CoP (Pnma); PBE+U; spin magnetic moment of Co 0.36 μ_B
AuSn₃Te₄ (#160); r2SCAN+rVV10; interband contribution to ε2 at 3 eV 19; interband contribution to ε2 at 5 eV 4.5
Pd3SnO8 (P21/c); r²SCAN; lattice contribution to the thermal conductivity along a at 300 K (Boltzmann transport, r2SCAN functional) 28.81 W/m·K; lattice thermal conductivity along the b axis at 300 K (BTE, r2SCAN) 27.90 W/m·K; c-axis lattice thermal conductivity at 300 K from the Boltzmann transport equation with r2SCAN 34.37 W/m·K; Λ50 at 300 K (phonon BTE, r2SCAN) 129.4 nm; direction-averaged phonon thermal conductivity of the isotopically pure crystal at 300 K from the Boltzmann transport equation with r2SCAN 31.22 W/m·K; τ_4ph⁻¹/τ_tot⁻¹ for heat-carrying modes (r2SCAN-BTE, T = 300 K) 4.2 %
LaCoGe₃ (#107); r²SCAN; interband contribution to ε2 at 0.5 eV 45; interband contribution to ε2 at 0.75 eV 31; interband contribution to ε2 at 1 eV 18; interband contribution to ε2 at 1.25 eV 39; interband contribution to ε2 at 1.5 eV 33; interband contribution to ε2 at 2 eV 28
ScTeS (#63); r2SCAN+rVV10; theoretical electronic band gap 0.00 eV
Sr₂HfSnO₆ (#14), neutral Sr vacancy defect (VSr), 40 atoms/cell; r²SCAN; theoretical largest energy gap near the Fermi level 4.801 eV; theoretical energy separation between the highest filled and lowest empty states 0.000 eV
Cs₂TlAsF₆ (#225); HSE06; theoretical smallest direct gap 3.48 eV; theoretical band gap with SOC 2.90 eV; theoretical Eg^dir (with SOC) 2.90 eV
TiPd₄Pt (#65); r²SCAN; reflectance at 450 nm 67 %; reflectance at 550 nm 65 %; reflectance at 633 nm 67 %; reflectance at 650 nm 67 %
elemental tantalum (#229); RPBE; V/N 18.6 A^3/atom; vs lab value: volume 18.06 Å³/atom (diffraction)
Sr₃Ce₂NpN₆ (#12); r²SCAN; unsigned on-site spin magnetic moment (Ce, w/ SOC) 0.45 μ_B; unsigned on-site spin magnetic moment (Np, w/ SOC) 1.74 μ_B; total spin mag. moment incl. SO coupling 2.86 μB per formula unit
Y₈CoAu₂ (#12); r²SCAN; elastic constant C11 88.4 GPa; elastic constant C12 34.0 GPa; elastic constant C13 43.5 GPa; elastic constant C22 96.0 GPa; elastic constant C23 38.0 GPa; elastic constant C33 89.2 GPa
crystalline W₃Pt/a-ZrO₂ stack, with 7 O/nm² at the interface; r2SCAN with HSE06 band edges (remark: a learned potential made the glass; doubtful); p-type SBH 3.119 eV